DFT results

[r2SCAN and r2SCAN+rVV10] C12H8CdN2O4S in P-421m: n_o = 1.546, refractive index for light polarized along the c axis = 1.968
[r2SCAN+U shifted to the HSE06 gap] Sr(VO)2(PO4)2·4H2O in Cc: RI at 589 nm (vibration direction 3° from a) = 1.68, RI at 589 nm (along b) = 1.68, RI at 589 nm (close to the ab-plane normal) = 1.82
[DFT (r2SCAN)] CaMo6Se8 in R-3: heat of formation = -0.83 eV per atom
[DFT (r2SCAN)] ZnAu5Ag2 in I4/mmm: theoretical electronic band gap E_g with SOC included = 0.00 eV
[DFT (r2SCAN)] Ir2Ho3Ge3 in Cmcm: heat of formation = -1.03 eV per atom
[DFT (r2SCAN)] Al9Ca2Sr3 in R-3m: colour parameter L* = 80, CIELAB a* (+ red, − green) = -1, CIELAB b* = -3, C* (CIELAB color) = 3
[DFT (r2SCAN)] InSc3Y2N6 in P3m1, substitutional O on the N site (site 2 of 6), site fraction 1/18: theoretical maximum gap around the Fermi energy = 0.911 eV, theoretical electronic gap between occupied and empty levels = 0.000 eV
[diffusion Monte Carlo on cohesion (with LDA's fixed nodes, against r2SCAN+rVV10)] CNS2F5 in P-1: DMC correction to the cohesive energy = -0.20 eV per atom
[hybrid DFT (HSE06)] Na2UTiO6 in R3: theoretical energy band gap = 4.05 eV
[DFT (r2SCAN)] Sc4PdZn3 in P4/mmm: principal EFG component V_zz at the Pd site = -2.34 ×10²¹ V/m², EFG asymmetry parameter η at the Pd site = 0.00, Pd quadrupolar coupling magnitude = 37.4 MHz, max. NQR freq. (Pd) = 11.2 MHz
[r2SCAN+rVV10] CaGe2Br6 in C2/m: average volume of calcium atoms by Bader partitioning = 13.5 Å3, average volume of germanium atoms by Bader partitioning = 17.7 Å3, average volume of bromine atoms by Bader partitioning = 36.9 Å3
[DFT (r2SCAN)] indium fluoride in R-3c: average volume per atom = 14.8 Å^3/atom [experiment: volume 15.19 Å³/atom (diffraction)]